zincblende cadmium monosulfide (-3.6% equibiaxial strain in (001)) was studied in PBEsol on HSE06 bands + SOC, where its directionally averaged electron mobility at room temperature equals 389.5 cm2/V·s, its average electron mobility in the strained plane at room temperature equals 384.8 cm2/V·s, its 300 K electron mobility, perpendicular to the plane of strain equals 398.9 cm2/V·s, its direction-averaged hole drift mobility at room temperature equals 42.23 cm2/V·s, its mean mobility of holes parallel to the strained plane at room temperature equals 42.79 cm2/V·s and its mobility of holes along the normal to the strained plane at room temperature equals 41.11 cm2/V·s. When unstrained CdS (sphalerite, F-43m) is measured, the electron mobility is 20 cm²/(V s). When unstrained CdS (wurtzite, P63mc) is measured, the hole mobility is 50 cm²/(V s) (300 K).
Within PBEsol on HSE06 bands + SOC, rocksalt magnesium selenide [Fm-3m, cubic] (strained +5.4% in shear between [110] and [001]) is found to have a directionally averaged electron mobility at room temperature of 143.5 cm2/V·s and a direction-averaged hole drift mobility at room temperature of 48.13 cm2/V·s.
zinc-blende BP [F-43m] (-1.5% biaxial strain in the (001) plane) was studied in PBEsol on HSE06 bands + SOC, where its directionally averaged electron mobility at room temperature equals 1616 cm2/V·s, its average electron mobility in the strained plane at room temperature equals 1289 cm2/V·s, its 300 K electron mobility, perpendicular to the plane of strain equals 2271 cm2/V·s, its direction-averaged hole drift mobility at room temperature equals 1863 cm2/V·s, its mean mobility of holes parallel to the strained plane at room temperature equals 1573 cm2/V·s and its mobility of holes along the normal to the strained plane at room temperature equals 2442 cm2/V·s. Experimentally, unstrained BP (sphalerite, low-temperature, F-43m) has a hole mobility of 70 cm²/(V s) (298 K). Experimentally, unstrained BP (zincblende, F-43m) has an electron mobility of 40 cm²/(V s) (300 K, approximate).
Within PBEsol on HSE06 bands + SOC, B3 aluminium arsenide (under uniaxial strain of +0.5% in the [111] direction) is found to have a directionally averaged electron mobility at room temperature of 458.3 cm2/V·s, a μ_n (∥ stress, 300 K) of 477.2 cm2/V·s, a mean electron mobility transverse to the applied stress at room temperature of 448.8 cm2/V·s, a direction-averaged hole drift mobility at room temperature of 205.8 cm2/V·s, a hole mobility along the stress direction at room temperature of 119.8 cm2/V·s and a 300 K mobility of holes averaged over directions perpendicular to the stress of 248.9 cm2/V·s. When AlAs (F-43m) is measured, the electron mobility is 280 cm²/(V s) (300 K, weak doping limit). When unstrained AlAs (F-43m) is measured, the hole mobility is 100 cm²/(V s) (300 K).
BN (boron nitride) [F-43m, cubic] was studied in PBEsol on HSE06 bands + SOC, where its directionally averaged electron mobility at room temperature equals 1139 cm2/V·s, its μ_n (∥ stress, 300 K) equals 1139 cm2/V·s, its mean electron mobility transverse to the applied stress at room temperature equals 1139 cm2/V·s, its direction-averaged hole drift mobility at room temperature equals 346.2 cm2/V·s, its hole mobility along the stress direction at room temperature equals 346.2 cm2/V·s and its 300 K mobility of holes averaged over directions perpendicular to the stress equals 346.2 cm2/V·s. Experimentally, it has an electron mobility of 200 cm²/(V s) (cubic, 300 K) and a hole mobility of 500 cm²/(V s) (cubic, 300 K).
diamond-cubic germanium [Fd-3m, cubic] (under 4 GPa) was studied in PBEsol on HSE06 bands + SOC, where its directionally averaged electron mobility at room temperature equals 853.0 cm2/V·s and its direction-averaged hole drift mobility at room temperature equals 2055 cm2/V·s. In experiments on Ge (cubic, Fd-3m) at ambient pressure, the electron mobility is 3900 cm²/(V s) (300 K). In experiments on Ge (diamond cubic, Fd-3m) at ambient pressure, the hole mobility is 0.19 m²/(V s) (298 K).
Within PBEsol on HSE06 bands + SOC, O3-NaRhO2 (+3% equibiaxial strain in (0001)) is found to have a directionally averaged electron mobility at room temperature of 35.97 cm2/V·s, an average electron mobility in the strained plane at room temperature of 40.79 cm2/V·s and a 300 K electron mobility, perpendicular to the plane of strain of 26.33 cm2/V·s.
Within PBEsol on HSE06 bands + SOC, the gallium aluminum nitride Ga2AlN3 [P3m1, trigonal] (+2% equibiaxial strain in (0001)) is found to have a directionally averaged electron mobility at room temperature of 1476 cm2/V·s, an average electron mobility in the strained plane at room temperature of 1565 cm2/V·s, a 300 K electron mobility, perpendicular to the plane of strain of 1300 cm2/V·s, a direction-averaged hole drift mobility at room temperature of 80.88 cm2/V·s, a mean mobility of holes parallel to the strained plane at room temperature of 36.85 cm2/V·s and a mobility of holes along the normal to the strained plane at room temperature of 168.9 cm2/V·s.
beta-dimagnesium silicide (under uniaxial strain of -0.75% in the [110] direction) was studied in PBEsol on HSE06 bands + SOC, where its directionally averaged electron mobility at room temperature equals 524.9 cm2/V·s, its μ_n (∥ stress, 300 K) equals 463.8 cm2/V·s, its mean electron mobility transverse to the applied stress at room temperature equals 555.4 cm2/V·s, its direction-averaged hole drift mobility at room temperature equals 185.6 cm2/V·s and its hole mobility along the stress direction at room temperature equals 313.3 cm2/V·s. When unstrained Mg2Si (Fm-3m) is measured, the electron mobility is 405 cm²/(V s) (300 K) and the hole mobility is 65 cm²/(V s) (300 K, Hall mobility).
the gallium aluminum oxide GaAlO3 [R3m, rhombohedral] (+0.5% equibiaxial strain in (0001)) was studied in PBEsol on HSE06 bands + SOC, where its directionally averaged electron mobility at room temperature equals 93.01 cm2/V·s, its average electron mobility in the strained plane at room temperature equals 106.5 cm2/V·s and its 300 K electron mobility, perpendicular to the plane of strain equals 66.05 cm2/V·s.
Within PBEsol on HSE06 bands + SOC, InAlN2 [R3m] is found to have a directionally averaged electron mobility at room temperature of 1193 cm2/V·s, a basal-plane electron mobility at room temperature of 1112 cm2/V·s, a mobility of electrons parallel to the c axis at room temperature of 1354 cm2/V·s, a direction-averaged hole drift mobility at room temperature of 49.34 cm2/V·s, a basal-plane hole mobility at room temperature of 67.21 cm2/V·s and a 300 K hole mobility along the crystallographic c axis of 13.60 cm2/V·s.
gallium(III) antimonide-I (-2.4% equibiaxial strain in (001)) was studied in PBEsol on HSE06 bands + SOC, where its directionally averaged electron mobility at room temperature equals 1748 cm2/V·s, its average electron mobility in the strained plane at room temperature equals 1732 cm2/V·s, its 300 K electron mobility, perpendicular to the plane of strain equals 1780 cm2/V·s, its direction-averaged hole drift mobility at room temperature equals 4108 cm2/V·s, its mean mobility of holes parallel to the strained plane at room temperature equals 5040 cm2/V·s and its mobility of holes along the normal to the strained plane at room temperature equals 2244 cm2/V·s. Experimentally, unstrained GaSb (F-43m) has an electron mobility of 5000 cm²/(V s) (295 K). Experimentally, unstrained GaSb (zinc blende, F-43m) has a hole mobility of 680 cm²/(V s).
GaBP2 [P-4m2, tetragonal] (-1.5% equibiaxial strain in (001)) was studied in PBEsol on HSE06 bands + SOC, where its directionally averaged electron mobility at room temperature equals 1259 cm2/V·s, its 300 K electron mobility, perpendicular to the plane of strain equals 1895 cm2/V·s, its direction-averaged hole drift mobility at room temperature equals 643.8 cm2/V·s and its mean mobility of holes parallel to the strained plane at room temperature equals 593.4 cm2/V·s.
zincblende gallium monoarsenide was studied in PBEsol on HSE06 bands + SOC, where its directionally averaged electron mobility at room temperature equals 9134 cm2/V·s and its direction-averaged hole drift mobility at room temperature equals 400.5 cm2/V·s. In the lab, GaAs (F-43m) shows an electron mobility of 0.86 m²/(V s) (intrinsic material) and a hole mobility of 400 cm²/(V s) (zincblende, 300 K, pure).
Within PBEsol on HSE06 bands + SOC, the cadmium zinc sulfide CdZnS2 [P-4m2, tetragonal] is found to have a directionally averaged electron mobility at room temperature of 403.8 cm2/V·s, a basal-plane electron mobility at room temperature of 405.2 cm2/V·s, a mobility of electrons parallel to the c axis at room temperature of 401.1 cm2/V·s, a direction-averaged hole drift mobility at room temperature of 44.87 cm2/V·s, a basal-plane hole mobility at room temperature of 46.13 cm2/V·s and a 300 K hole mobility along the crystallographic c axis of 42.34 cm2/V·s.
Within PBEsol on HSE06 bands + SOC, MgZnSSe [Pmm2, orthorhombic] (+2.4% equibiaxial strain in (010)) is found to have a directionally averaged electron mobility at room temperature of 319.4 cm2/V·s, an average electron mobility in the strained plane at room temperature of 336.0 cm2/V·s, a 300 K electron mobility, perpendicular to the plane of strain of 286.1 cm2/V·s, a direction-averaged hole drift mobility at room temperature of 37.55 cm2/V·s, a mean mobility of holes parallel to the strained plane at room temperature of 15.47 cm2/V·s and a mobility of holes along the normal to the strained plane at room temperature of 81.72 cm2/V·s.
cubic gallium monophosphide (+0.5% equibiaxial strain in (001)) was studied in PBEsol on HSE06 bands + SOC, where its directionally averaged electron mobility at room temperature equals 411.4 cm2/V·s, its average electron mobility in the strained plane at room temperature equals 550.6 cm2/V·s, its 300 K electron mobility, perpendicular to the plane of strain equals 133.1 cm2/V·s, its direction-averaged hole drift mobility at room temperature equals 277.4 cm2/V·s, its mean mobility of holes parallel to the strained plane at room temperature equals 264.3 cm2/V·s and its mobility of holes along the normal to the strained plane at room temperature equals 303.5 cm2/V·s. In the lab, unstrained GaP (F-43m) shows a hole mobility of 135 cm²/(V s) (295 K, Hall mobility). In the lab, unstrained GaP (zincblende, F-43m) shows an electron mobility of 160 cm²/(V s) (300 K, drift mobility).
Within PBEsol on HSE06 bands + SOC, ZnSiN2 [R3m] (+0.75% biaxial strain in the (0001) plane) is found to have a directionally averaged electron mobility at room temperature of 687.3 cm2/V·s, an average electron mobility in the strained plane at room temperature of 810.8 cm2/V·s, a 300 K electron mobility, perpendicular to the plane of strain of 440.2 cm2/V·s, a direction-averaged hole drift mobility at room temperature of 43.31 cm2/V·s, a mean mobility of holes parallel to the strained plane at room temperature of 59.82 cm2/V·s and a mobility of holes along the normal to the strained plane at room temperature of 10.29 cm2/V·s.
the magnesium zinc oxide MgZnO2 [P3m1, trigonal] (-0.75% equibiaxial strain in (0001)) was studied in PBEsol on HSE06 bands + SOC, where its directionally averaged electron mobility at room temperature equals 184.0 cm2/V·s, its average electron mobility in the strained plane at room temperature equals 203.2 cm2/V·s and its 300 K electron mobility, perpendicular to the plane of strain equals 145.6 cm2/V·s.
the magnesium cadmium selenide MgCdSe2 [R-3m, rhombohedral] was studied in PBEsol on HSE06 bands + SOC, where its directionally averaged electron mobility at room temperature equals 165.6 cm2/V·s, its basal-plane electron mobility at room temperature equals 163.3 cm2/V·s, its mobility of electrons parallel to the c axis at room temperature equals 170.1 cm2/V·s, its direction-averaged hole drift mobility at room temperature equals 20.34 cm2/V·s, its basal-plane hole mobility at room temperature equals 24.48 cm2/V·s and its 300 K hole mobility along the crystallographic c axis equals 12.07 cm2/V·s.
AlBAs2 [P-4m2, tetragonal] (-1% equibiaxial strain in (001)) was studied in PBEsol on HSE06 bands + SOC (remark: doubtful), where its directionally averaged electron mobility at room temperature equals 224.2 cm2/V·s, its average electron mobility in the strained plane at room temperature equals 186.5 cm2/V·s, its 300 K electron mobility, perpendicular to the plane of strain equals 299.4 cm2/V·s, its direction-averaged hole drift mobility at room temperature equals 945.7 cm2/V·s and its mobility of holes along the normal to the strained plane at room temperature equals 859.9 cm2/V·s.
the hafnium platinum silicide HfPtSi [F-43m, cubic] (+1.5% equibiaxial strain in (111)) was studied in PBEsol on HSE06 bands + SOC, where its directionally averaged electron mobility at room temperature equals 52.40 cm2/V·s, its average electron mobility in the strained plane at room temperature equals 55.36 cm2/V·s, its 300 K electron mobility, perpendicular to the plane of strain equals 46.47 cm2/V·s, its direction-averaged hole drift mobility at room temperature equals 206.5 cm2/V·s, its mean mobility of holes parallel to the strained plane at room temperature equals 130.9 cm2/V·s and its mobility of holes along the normal to the strained plane at room temperature equals 357.7 cm2/V·s.
Within PBEsol on HSE06 bands + SOC, zincblende cadmium(II) selenide [F-43m, cubic] (under 1 GPa) is found to have a directionally averaged electron mobility at room temperature of 762.6 cm2/V·s and a direction-averaged hole drift mobility at room temperature of 54.47 cm2/V·s. As measured, CdSe (zincblende, F-43m) at ambient pressure has a hole mobility of 10 cm²/(V s) (intrinsic). As measured, CdSe (β, F-43m) at ambient pressure has an electron mobility of 500 cm²/(V s) (single crystal, 300 K, largest measured, nearly pure).
the sodium indium selenide NaInSe2 [R-3m, rhombohedral] (under 2 GPa) was studied in PBEsol on HSE06 bands + SOC, where its directionally averaged electron mobility at room temperature equals 92.30 cm2/V·s, its basal-plane electron mobility at room temperature equals 99.78 cm2/V·s, its mobility of electrons parallel to the c axis at room temperature equals 77.34 cm2/V·s, its direction-averaged hole drift mobility at room temperature equals 13.12 cm2/V·s, its basal-plane hole mobility at room temperature equals 17.96 cm2/V·s and its 300 K hole mobility along the crystallographic c axis equals 3.436 cm2/V·s.
Within PBEsol on HSE06 bands + SOC, the yttrium aluminum nitride YAlN2 [P3m1, trigonal] is found to have a directionally averaged electron mobility at room temperature of 358.2 cm2/V·s, a basal-plane electron mobility at room temperature of 402.7 cm2/V·s and a mobility of electrons parallel to the c axis at room temperature of 269.2 cm2/V·s.
Within PBEsol on HSE06 bands + SOC, wurtzite indium mononitride (under 20 GPa) is found to have a directionally averaged electron mobility at room temperature of 1748 cm2/V·s, a basal-plane electron mobility at room temperature of 1990 cm2/V·s, a mobility of electrons parallel to the c axis at room temperature of 1264 cm2/V·s, a direction-averaged hole drift mobility at room temperature of 46.40 cm2/V·s, a basal-plane hole mobility at room temperature of 55.37 cm2/V·s and a 300 K hole mobility along the crystallographic c axis of 28.46 cm2/V·s. In the lab, InN (wurtzite, P63mc) at ambient pressure shows an electron mobility of 3200 cm²/(V s) and a hole mobility of 30 cm²/(V s) (300 K).
rocksalt strontium monoselenide [Fm-3m, cubic] was studied in PBEsol on HSE06 bands + SOC, where its directionally averaged electron mobility at room temperature equals 52.71 cm2/V·s, its μ_n (∥ stress, 300 K) equals 52.71 cm2/V·s and its mean electron mobility transverse to the applied stress at room temperature equals 52.71 cm2/V·s.
Within PBEsol on HSE06 bands + SOC, GeSiC2 [R3m, rhombohedral] (-2.4% equibiaxial strain in (11-20)) (remark: doubtful) is found to have a directionally averaged electron mobility at room temperature of 800.9 cm2/V·s, an average electron mobility in the strained plane at room temperature of 827.8 cm2/V·s, a 300 K electron mobility, perpendicular to the plane of strain of 747.0 cm2/V·s, a direction-averaged hole drift mobility at room temperature of 536.7 cm2/V·s, a mean mobility of holes parallel to the strained plane at room temperature of 584.8 cm2/V·s and a mobility of holes along the normal to the strained plane at room temperature of 440.5 cm2/V·s.
rocksalt barium monosulfide (-1% equibiaxial strain in (001)) was studied in PBEsol on HSE06 bands + SOC, where its directionally averaged electron mobility at room temperature equals 42.94 cm2/V·s, its average electron mobility in the strained plane at room temperature equals 42.75 cm2/V·s and its 300 K electron mobility, perpendicular to the plane of strain equals 43.33 cm2/V·s.
Within PBEsol on HSE06 bands + SOC, rutile SnO2 [P42/mnm] (-1% biaxial strain in the (001) plane) is found to have a directionally averaged electron mobility at room temperature of 325.7 cm2/V·s, an average electron mobility in the strained plane at room temperature of 278.2 cm2/V·s and a 300 K electron mobility, perpendicular to the plane of strain of 420.9 cm2/V·s. In the lab, unstrained SnO2 (cassiterite, P42/mnm) shows an electron mobility of 255 cm²/(V s) (lattice mobility).
Within PBEsol on HSE06 bands + SOC, zincite (zinc monoxide) (+1.2% equibiaxial strain in (0001)) is found to have a directionally averaged electron mobility at room temperature of 307.9 cm2/V·s, an average electron mobility in the strained plane at room temperature of 338.9 cm2/V·s and a 300 K electron mobility, perpendicular to the plane of strain of 246.1 cm2/V·s. When unstrained ZnO (adamantine, P63mc) is measured, the electron mobility is 200 cm²/(V s) (300 K, Hall mobility).
Within PBEsol on HSE06 bands + SOC, B4 magnesium monosulfide is found to have a directionally averaged electron mobility at room temperature of 189.8 cm2/V·s, a basal-plane electron mobility at room temperature of 205.4 cm2/V·s, a mobility of electrons parallel to the c axis at room temperature of 158.5 cm2/V·s, a direction-averaged hole drift mobility at room temperature of 16.16 cm2/V·s, a basal-plane hole mobility at room temperature of 8.137 cm2/V·s and a 300 K hole mobility along the crystallographic c axis of 32.20 cm2/V·s.